The ionization energy is 7.43 eV for manganese, 12.97 eV for chlorine, 5.69 eV for strontium, 6.63 eV for zirconium, 7.34 eV for tin, 5.54 eV for cerium, 7.73 eV for copper, 9.75 eV for selenium, 8.61 eV for antimony and 7.09 eV for molybdenum.